r²SCAN run on Ce2UTaN6 in P21/c finished: size of the spin moment per cerium atom with spin-orbit interaction included = 0.43 μB, total spin moment (SOC included) = 0.96 μB per formula unit
r²SCAN run on PtS in P42/mmc finished: centroid of the Pt-projected phonon DOS = 128 cm-1, centroid of the S-projected phonon DOS = 368 cm-1
r²SCAN+U run on Al₂Cu₂Ba₃F₁₆ in P2₁ finished: volume per atom = 13 A^3/atom [experiment: volume = 13.51 Å³/atom (diffraction)]
r²SCAN run on NbFePd14 in P4/mmm finished: PDOS(EF) of niobium 4d orbitals per eV per atom of Nb = 0.75, PDOS(EF) of iron 3d orbitals per eV per atom of Fe = 0.68, PDOS(EF) of palladium 4d orbitals per eV per atom of Pd = 0.74